Computed values

At the DFT-r2SCAN level, Zn2Sn2Sb3N [C2, monoclinic] shows a magnetic moment per atom of 0.0 μB per atom.
According to DFT-r2SCAN, the (201) surface plane of PdAu4 [C2/m, monoclinic] (terminated by PdAu4 over PdAu4) has a specific surface energy of 0.9 J/m².
At the r2SCAN+rVV10 level, OsBr3Cl2 [P-1] shows an energy separation to the next valence band of the same spin of 0.07 eV.
According to DFT-r2SCAN, LaIrP [I4_1md, tetragonal] has an ε″ (interband, 0.5 eV) of 23, an ε″ (interband, 0.75 eV) of 20, an ε″ (interband, 1 eV) of 21, an ε″ (interband, 1.25 eV) of 22, an ε″ (interband, 1.5 eV) of 20 and an ε″ (interband, 2 eV) of 16.
At the DFT-r2SCAN level, LaPt4Ga [Cmmm, orthorhombic] shows an elastic stiffness C44 of 23.1 GPa, an elastic stiffness C55 of 96.4 GPa and an elastic stiffness C66 of 39.5 GPa.
At the DFT-r2SCAN level, a neutral vacant Cu site (Va_Cu) in CuPdP2O7 [C2/c, monoclinic] (Cu-rich) shows an unrelaxed formation energy E_f of 4.86 eV and a net moment change of 1 μ_B.
According to DFT-r2SCAN, the (010) surface plane of GaAl2Sb3 [Cc, monoclinic] (13.0 Å film) has a specific surface energy of 0.6 J/m².
At the DFT-HSE06 level, Na3BiAs6Se12 [P-3] shows a theoretical density of 4.416 g cm⁻³, a ⟨dNN⟩ of 2.501 Å, a unit-cell parameter a of 9.797 Å, a c-axis lattice parameter of 7.579 Å and a mean distance between the Na site and its first-shell neighbors of 3.553 Å.
At the DFT-HSE06 level, LiTaCoIn [F-43m, cubic] shows a calculated energy gap of 1.4 eV.
At the Boltzmann equation in r2SCAN level, AgAlTe2 [I-42d] shows a Wigner coherence term as a fraction of the total lattice thermal conductivity at 300 K (r2SCAN, Boltzmann transport) of 5.00 %, a ratio of κL in the most conductive direction to that in the least conductive at 300 K (Boltzmann transport, r²SCAN) of 1.04, a lowest directional κL at 300 K (r2SCAN, phonon BTE) of 1.58 W m-1 K-1, a mean ratio of phonon line width to phonon frequency at 300 K (DFT-BTE, r2SCAN) of 2.60 % and a κl,avg at T = 300 K (r²SCAN) of 1.6 W m-1 K-1.
At the r2SCAN+rVV10 level, a neutral Te vacancy in PbSn3Te4 [Pm-3m] shows a change in total supercell magnetisation on introducing a vacancy of 0.00 μ_B.
According to r2SCAN+rVV10, CaEuAuBi [F-43m, cubic] has a size of the spin moment per europium atom with spin-orbit interaction included of 6.84 μ_B and a total spin moment (SOC included) of 6.99 μB per formula unit.
According to DFT-HSE06, interstitial Pt in amorphous SiO2 (mean over sites) (remark: this method missed its lab check; a learned potential made the glass; HSE06 spreads holes too much in silica; often inside a band) has an Et − EV, vertical transition +1 → +2 of -0.23 eV, an unrelaxed charge transition level, energy below E_CBM, +1 → +2 in the +1 geometry of 7.72 eV, an Et − EV, vertical transition 0 → -1 of 7.82 eV and an unrelaxed charge transition level, energy below E_CBM, 0 → -1 in the 0 geometry of -0.33 eV.
According to r2SCAN+rVV10, Rb3FeS3 [Cmce, orthorhombic] (at 300 K) has a frequency below which phonons contribute 50% of κL in 100 nm grains of 27 1/cm and a frequency below which phonons contribute 90% of κL in 100 nm grains of 74 1/cm.
According to r2SCAN+rVV10 with HSE06 band edges, C on As's site in Rb2Zn2AsP [P-6m2] (in the growth that favours it most) has an E_f(q = 0, EF = E_VBM) of 3.05 eV and an E_f(q = -1, EF = E_VBM) of 3.19 eV.
At the r2SCAN+rVV10 with HSE06 band edges level, a S interstitial (S_i) in YPSe3S [P-1, triclinic] (remark: further charges may be stable) shows a (0/2+) level relative to the valence band maximum of 0.19 eV and a (0/2+) level's depth below the conduction band minimum of 1.96 eV.
At the r2SCAN with HSE06 band edges level, an O interstitial (O_i) in MoTeO6 [R-3, rhombohedral] shows a zero-phonon line energy E_ZPL for capture of a hole by the defect with charge +1 of 1.46 eV and a dFC (hole capture, initial charge state +1) of 1.26 eV.
According to r2SCAN+rVV10, GaTeCl [Pnnm, orthorhombic] has a bulk modulus B0 of 22 GPa.
At the DFT-r2SCAN level, the (101) surface of ZnMnScS4 [Imma] (ending in half a plane of Sc over Zn) shows an out-of-plane displacement of outer scandium atoms (positive away from the slab centre) of -0.45 Å.
Experimentally, KAuO2 (Pmmm) has a volume of 15.75 Å³/atom (diffraction). At the PBEsol+D3(BJ) level, KAuO2 [C2/m] shows a mean atomic volume of 16 Å³/atom.
At the r2SCAN+U level, K2Fe(SeO4)2·2H2O [P-1, triclinic] shows a Bader partial charge averaged over K sites of 0.89 e, a Bader partial charge averaged over Fe sites of 1.55 e, a Bader partial charge averaged over H sites of 0.63 e, a Bader partial charge averaged over Se sites of 2.95 e and a Bader partial charge averaged over O sites of -1.18 e.
According to HSE06+SOC, CsCuZrSe3 [Cmcm, orthorhombic] has a thermopower S (undoped, T = 600 K) of 123 μV K⁻¹.
At the DFT-r2SCAN level, Ba3Au4Al4 [Cmcm, orthorhombic] shows a DOS(EF) (with SOC) of 0.43 per eV per atom.
At the SevenNet-0 (machine-learned potential) level, KSbSe2 [P4/mbm, tetragonal] shows a modulus of rigidity (Hill average) of 4.73 GPa, a VRH-averaged elastic modulus E of 12.87 GPa, a C11 of 23.76 GPa, a C12 of 8.47 GPa, a C13 of 5.91 GPa and a C33 of 57.54 GPa.